Crystal  Symmetry  Method  Remark  Result  experiment
tetragonal NiHf₂  I4/mcm  DFT (PBE)  -  volume 17.9 Å³/atom  volume = 17.95 Å³/atom (diffraction)
tetragonal SnEuP  P4/nmm  DFT (r2SCAN)  -  bulk elastic modulus 51 GPa  -
triclinic TeSe₂  P1  DFT (PBE)  doubtful: it relaxed to a cell whose proportions differ from the given one's by over 8%  volume 30.0 Å³/atom  -
rhombohedral Sn₂NaSb₂  R-3m  isotropic Eliashberg theory in PBEsol  -  T_c (isotropic Migdal–Eliashberg) 2.2 K  -